crystal  symmetry  system  method  remark  result  experiment
orthorhombic V5Cr5P6  Amm2, No. 38  -  r2SCAN  -  net magnetization 0.61 μB per atom  -
tetragonal Pd2CuGa  I4/mmm, No. 139  -  r2SCAN  -  formation energy -0.49 eV per atom  -
hexagonal CaZnOS  P63mc, No. 186  N_S defect  r2SCAN with HSE06 band edges  -  emission linewidth at 300 K for electron capture by the 0 charge state 0.61 eV  -
monoclinic ordered GeS0.25Te0.75  C2/m, No. 12  -  LDA  -  calculated band gap 0.29 eV  -
cubic ScNi3H  Pm-3m, No. 221  -  PBEsol  -  shear modulus μ 76 GPa; Young modulus 199 GPa  -
cubic WFe4Ru  F-43m, No. 216  -  r2SCAN  -  ⟨q_Bader⟩(W) 0.52 e; ⟨q_Bader⟩(Fe) -0.01 e; ⟨q_Bader⟩(Ru) -0.47 e  -
Si2(CN2)N2  Aea2  Cu on C's site  r2SCAN with HSE06 band edges  -  0–0 transition energy for electron capture starting from charge state 0 3.59 eV; avg. phonon energy (e⁻ capture at q = 0) 67 meV; emission linewidth at 300 K for electron capture by the 0 charge state 0.64 eV  -
tetragonal Li2PbTa2O7  I4/mmm, No. 139  -  r2SCAN shifted to the HSE06 gap  -  ordinary-ray index of refraction at a wavelength of 589 nm 2.21; c-axis refractive index at 589 nm 2.20  -
monoclinic Ti2NiPdSn2  Pm, No. 6  -  r2SCAN  -  elastic stiffness C44 62.0 GPa; elastic stiffness C55 61.0 GPa; elastic stiffness C66 62.8 GPa; elastic stiffness C15 -5.4 GPa; elastic stiffness C25 5.8 GPa; elastic stiffness C35 0.4 GPa  -
rock-salt MgO  -  Al_Mg-V_O  HSE06  -  total magnetic moment in charge state +3 0 μB; total magnetic moment in charge state +2 1 μB; total magnetic moment in charge state +1 0 μB  -
KTP-type RbTiO(PO4)  -  Ba_Rb defect, Wyck. 4a, frac. coords. 0.12 0.78 0.25, most defect-favoring growth limit  r2SCAN with HSE06 band edges  further charges may be stable  defect formation energy of the +1 charge state for EF at the valence band edge -3.70 eV  -
Tl2PbZrS4  C2/c  -  r2SCAN+rVV10  -  bulk modulus divided by modulus of rigidity 1.91; longitudinal sound velocity 3.48 km s⁻¹; S-wave velocity VS 1.93 km s⁻¹; mean sound speed 2.15 km s⁻¹; θ_Debye 218 K; κ_min 0.47 W/m-K  -
tetragonal MgPd6Cu2  P42/mnm, No. 136  -  r2SCAN  -  bulk modulus B 159 GPa  -
m-ZrO2  -  Cl_O defect, site multiplicity 4, Wyckoff letter e, coordinates 0.43 0.17 0.66  r2SCAN with HSE06 band edges  -  (+/0) charge transition level above the VBM 4.79 eV; (+/0) charge transition level below the CBM 0.41 eV  -
HfZr2N  R-3m  (11-20) surface, 9.6 Å film  PBEsol  -  WF 3.16 eV  -
rhombohedral ordered Ge3.5Si2.5C  R3m, No. 160  -  optB88-vdW  -  density of states within about 0.4 eV of the Fermi energy 0.095 states/eV per atom  -
C13H18N2O  P21  -  r2SCAN+rVV10  -  ⟨q_Bader⟩(C) 0.18 e; ⟨q_Bader⟩(H) 0.07 e; ⟨q_Bader⟩(O) -1.26 e; ⟨q_Bader⟩(N) -1.19 e  -
tetragonal Cu2CdHfSe4  I-42m, No. 121  -  r2SCAN  -  mean atomic volume 24.3 Å³/atom  -
Eu2FeH6  Fm-3m  +0.5% biaxial strain in the (001) plane  r2SCAN  -  mean atomic volume 10.7 Å³/atom  -
SrAu2SnGe  P4/nmm  -  r2SCAN  -  real part of the dielectric constant at a wavelength of 633 nm -2.0; imaginary permittivity ε″ at 633 nm 12  -
orthorhombic V3ZnN  Cmcm, No. 63  -  r2SCAN  metallic, and in good metals electrons carry most of the heat  bulk modulus divided by modulus of rigidity 1.78; longitudinal sound velocity 6.69 km s⁻¹; S-wave velocity VS 3.79 km s⁻¹; mean sound speed 4.21 km s⁻¹; θ_Debye 552 K; κ_min 1.5 W/m-K  -
InAlO3  R3m  -3.6% biaxial strain in the (11-20) plane, other dimensions held  LDA  -  calculated direct gap Eg,dir 2.968 eV  -
interstitial H at the interface of Al(001) with As-terminated GaAs(001)  -  1.56×10¹⁴ atoms/cm²  r2SCAN  an idealized interface; this method failed its lab check on Si and Ge  impurity segregation energy (interface minus bulk GaAs) -1.80 eV; E(impurity at interface) − E(impurity in bulk Al) -0.68 eV; dopant energy in bulk Al relative to bulk GaAs -1.12 eV; ΔSBH for electrons (doped − undoped) 0.02 eV  -
tetragonal Sr3Cu2Sc2O5S2  I4/mmm, No. 139  -  HSE06  -  calculated band gap 3.10 eV  band gap = 3.11 eV (powder, diffuse reflectance)